We ran r2SCAN+rVV10 with HSE06 band edges on P on Se's site in HfSe3 in P21/m (site 2e at 0.61 0.25 0.83) and found that its zero phonon line (electron capture at charge 0) is 0.52 eV, its relaxation energy (electron capture at charge 0) is 0.25 eV, its mean phonon energy (electron capture at charge 0) is 19 meV, its lower bound on the Huang Rhys factor (electron capture at charge 0) is 13.5 and its classical barrier to nonradiative capture (electron capture at charge 0) is 0.07 eV. We ran r2SCAN meta-GGA on Bi2MgIrO6 in #14 and found that its site moments (Ir) is 0.44 μB. When YFe2O4 in #12 is calculated with r2SCAN+U, the log moment slope with log volume is 0.07 and the hydrostatic bulk modulus is 159 GPa. When ordered ZnTe0.5S0.5 in #8 (at 600 K) is calculated with r2SCAN meta-GGA, the cubic forces at classical thermal displacements percent of harmonic is 29, the four phonon percent of heat carrying phonons scattering is 26 and the tunnelling percent of conductivity is 3. We ran r2SCAN+rVV10 on I41md NbAs(001) on P21/m TiS3(001) and found that its shortest distance across is 2.44 Å and its interface dipole is -0.611 eV. We ran r2SCAN+rVV10 on GdFe(CN)6·4H2O in #63 and found that its site moments (Gd) is 6.89 μB and its site moments (Fe) is -0.86 μB. We ran r2SCAN meta-GGA on marcasite-type RuAs2 in #58 and found that its mean on site force constant (Ru) is 280 N/m and its mean on site force constant (As) is 209 N/m. When BiScTe3 in R3m is calculated with PET-OMAD-S (machine-learned potential), the formation energy is -0.33 eV/atom. When Zr3Si3N8 in #166 is calculated with PBE0, the shear modulus (Hill average) is 89.50 GPa, the Young's modulus (Hill average) is 239.4 GPa, the highest zone-centre vibration of the computed cell is 915.4 cm⁻¹, the energy of mixing from Si3N4 and Zr3N4 in the Fd-3m structure is 319.3 meV/atom, the Poisson's ratio (Hill average) is 0.338 and the longitudinal speed of sound in a polycrystal is 8.407 km/s. We ran r2SCAN + SOC on holes in Ba3Ir2H12 in P-3m1 (remark: The holes are so heavy that they may hop rather than move in bands, which the calculation assumes) and found that its Seebeck coefficient at 600 K (doping 1e+18 per cm³) is 824 μV/K, its Seebeck coefficient at 600 K (doping 1e+19 per cm³) is 625 μV/K, its Seebeck coefficient at 600 K (doping 1e+20 per cm³) is 427 μV/K and its Seebeck coefficient at 600 K (doping 1e+21 per cm³) is 227 μV/K. We ran HSE06 hybrid DFT on Ac2NCl3 in #72 and found that its calculated least direct gap is 4.33 eV, its calculated band gap with spin-orbit coupling is 4.26 eV and its calculated least direct gap with spin-orbit coupling is 4.28 eV. When FePO4 in Cmcm is calculated with r2SCAN+U, the volume is 10.8 Å³/atom. Measurements on FePO4 (P3121) find a volume of 13.66 Å³/atom (293 K, diffraction). We ran r2SCAN meta-GGA on Pb3MgNb2O9 in #8 and found that its energy above hull is 16 meV/atom, its cohesive energy is 5.55 eV/atom, its density is 7.98 g/cm³ and its formation energy with spin-orbit coupling is -2.244 eV/atom. In experiments on Pb3MgNb2O9 (Pm-3m), the density is 7.8 g/cm³ (296 K, unpoled). We ran r2SCAN meta-GGA on La3ZnSi in #2 and found that its elastic constant (C11) is 59.7 GPa, its elastic constant (C12) is 30.1 GPa, its elastic constant (C13) is 29.9 GPa, its elastic constant (C22) is 46.4 GPa, its elastic constant (C23) is 32.0 GPa and its elastic constant (C33) is 62.6 GPa. When YNi2Al3 in P6/mmm is calculated with r2SCAN meta-GGA (remark: metallic, and in good metals electrons carry most of the heat), the electronic thermal conductivity by Wiedemann Franz at 300 K is 50 W/(m K), the bulk over shear modulus is 1.57, the longitudinal sound speed is 6.70 km/s, the transverse sound speed is 3.93 km/s, the mean sound speed is 4.36 km/s, the Debye temperature is 519 K and the minimum lattice thermal conductivity is 1.3 W/(m K). We ran r2SCAN meta-GGA on BaAg3As2 in #12 and found that its mean Bader charge (Ba) is 1.33 e, its mean Bader charge (Ag) is 0.04 e and its mean Bader charge (As) is -0.73 e. We ran r2SCAN+U+rVV10 on TiH2Cl3 in #194 and found that its calculated band gap is 1.62 eV. We ran HSE06 hybrid DFT on a vacant Ag site in Ag3Sn2Ge3P6 in #217 and found that its transition level above valence band (0/-1) is 0.02 eV and its transition level below conduction band (0/-1) is 0.48 eV. We ran r2SCAN+rVV10 on W2AuSe4 in #227 (remark: doubtful: the cells may be in different spin or electronic states, so their differences needn't come from the stated change) and found that its volume is 21.4 Å³/atom. We ran r2SCAN + SOC on Co2NiSi2 in #51 and found that its spin magnetisation is 0.07 T. When BeZnSi2As4 in I-4 is calculated with HSE06 hybrid DFT, the calculated band gap is 1.77 eV. When a film of orthorhombic Ge2ON2 (110) on HfO2 (010) (Pbca) is calculated with r2SCAN+rVV10 with HSE06 band edges, the valence offset (film less substrate) is 0.554 eV and the conduction offset (film less substrate) is -0.997 eV. We ran HSE06 hybrid DFT on Ir5InAl4 in P4/mmm and found that its calculated band gap is 0.00 eV. When Zr2Te in P63/mmc is calculated with HSE06 hybrid DFT, the volume is 24.1 Å³/atom.